MgTi2O4 in Fd-3m, u: 4.3, j: 0.51, kelvin: 600 by PBEsol+DMFT on the frontier bands at 600 K with U = 4.3 eV and J = 0.51 eV, paramagnetic -> paramagnet's gap by DMFT on the frontier bands 0.0 eV, mass enhancement by DMFT on the frontier bands 2.5, electronic heat capacity coefficient γ by DMFT on the frontier bands, per formula unit 25.0 mJ/(mol K²), paramagnet's lasting local moment along one axis by DMFT on the frontier bands 0.5 μB, instantaneous local moment along one axis by DMFT on the frontier bands 1.01 μB
orthorhombic copper germanate, kelvin: 600 by PBEsol+DMFT on the frontier bands at 600 K, paramagnetic -> paramagnet's gap by DMFT on the frontier bands 3.7 eV, paramagnet's lasting local moment along one axis by DMFT on the frontier bands 1 μB, instantaneous local moment along one axis by DMFT on the frontier bands 1 μB; vs experimental value: CuGeO3 (orthorhombic chain germanate, Pmma): band gap = 3.5 eV (optical absorption)